Simulation summary

formula  symmetry  system  theory  remark  result  measured
MnSn4Te5  I4  -  r2SCAN+rVV10  -  ab-plane effective electron mass 0.20 mₑ; effective electron mass in the c direction 1.0 mₑ  -
Nb4CrSi3 (310)  I4/mcm  -  r2SCAN meta-GGA  -  surface formation energy 2.59 J m⁻²  -
TaOBr3  P21/m  -  r2SCAN meta-GGA  -  formation energy ΔE_cp relative to the most competing phases 7 meV atom⁻¹  -
Sr2MgIn7  P-4m2  Sn_In (site 2 of 5), substitution level 1/28  r2SCAN+SOC  -  ΔE_sub 0.37 eV  -
Rb2FeSnCl6  Immm  -  r2SCAN+U+rVV10  -  electron effective mass along a 1.4 mₑ; effective electron mass in the c direction 2.5 mₑ; electron effective mass along the b axis 2.7 mₑ  -
Mg9In4  I4/m  -  r2SCAN meta-GGA  -  second-order elastic constant C11 70.9 GPa; second-order elastic constant C12 36.1 GPa; second-order elastic constant C13 29.0 GPa; second-order elastic constant C33 73.7 GPa; second-order elastic constant C44 21.8 GPa; second-order elastic constant C66 19.2 GPa  -
LaMg3Al2  Immm  -  r2SCAN meta-GGA  -  resistivity–mean free path product along the worst axis 45.7 ×10⁻¹⁶ Ω m²  -
Y6Rh2AsTe3  C2/m  -  r2SCAN+rVV10  -  mean atoms-in-molecules (AIM) charge on Y 1.72 e; mean atoms-in-molecules (AIM) charge on Rh -2.14 e; mean atoms-in-molecules (AIM) charge on As -1.89 e; mean atoms-in-molecules (AIM) charge on Te -1.38 e  -
zinc-blende InP  F-43m  -  r2SCAN+rVV10 shifted to the HSE06 gap  -  direct absorption coefficient at 589 nm 4.8 per μm; theoretical maximum power conversion efficiency of a 0.5 μm thick solar cell from direct absorption 30.6 %  -
MgNi2Ge2  I4/mmm  -  r2SCAN meta-GGA  -  volumetric mass density 6.31 g cm⁻³; formation energy ΔE_cp relative to the most competing phases 101 meV atom⁻¹; cohesion energy 3.98 eV per atom; DOS at E_F 0.52 per eV per atom  -
TaW4  R-3m  biaxially strained by -1% in the (11-20) plane  PET-OMAD-S (machine-learned potential)  -  lowest zone-centre optic mode frequency (negative when imaginary) 152.3 1/cm  -
zirconium digermanide/diamond (110) Schottky contact  -  -  r2SCAN with HSE06 band edges  this method failed its lab check  φ_Bn 4.48 eV; φ_Bp 0.82 eV  -
Ac2H4Se  R-3m  -  r2SCAN meta-GGA  -  volume 17.4 Å3/atom  -
Pd2InTe (11-20)  P-6m2  -  r2SCAN meta-GGA  -  surface formation energy 0.73 J m⁻²  -
film of gallium (010) on orthorhombic perovskite-structured lanthanum scandate (100)  -  -  r2SCAN+rVV10  this method failed a lab check: a work of adhesion's change between two substrates  ideal work of separation 1.12 J m⁻²; adhesion work (no more than twice the surface energy of the metal) 1.12 J m⁻²; Young–Dupré contact angle 99 °  -
GaPO4  I-4  -  HSE06 hybrid DFT  -  calculated min. direct gap 7.07 eV; calculated electronic band gap E_g with SOC included 6.79 eV  GaPO4 (P3121): band gap 7.1 eV
C6H18SSi2  C2/c  at a pressure of 4 GPa  r2SCAN+D3(BJ)  -  volume 7.8 Å3/atom  C6H18SSi2 (C2/c) at ambient pressure: volume 10.43 Å³/atom (100 K, diffraction)
Y4BiSbSe2  P2/m  -  r2SCAN+rVV10  -  free-carrier plasma energy without interband screening 3.98 eV; energy of the lowest plasmon mode 15.40 eV; solar absorptance α_s (opaque) 60 %; visible light transmission (VLT) through a 10 nm film 51 %; bandwidth of hyperbolic dispersion 0.00 eV; average imaginary part of the interband relative permittivity (800–2500 nm) 7.1  -
GaVO4  P2/c  -  HSEsol, of the electrons alone, at long wavelengths  -  refr. index 1.729; birefringence Δn 0.049  -
Cd2HgSeTe2  Cm  +3.38% shear, axes [001] and [010]  DSH  -  calculated band gap 1.00 eV  -
Ba(O2)2  C2/c  -  r2SCAN meta-GGA  -  volume 14.4 Å3/atom  -
RbNaB2Br8  R-3  -  r2SCAN+rVV10  -  formation energy from the elements -1.02 eV per atom  -
Np2SnCl8  C2/m  -  r2SCAN+rVV10  -  m*_h,b 3.3 mₑ; hole effective mass at 24° from [101] 32 mₑ  -
Ca3Cu2  P-3m1  -  r2SCAN+SOC  -  formation energy from the elements 0.03 eV per atom  -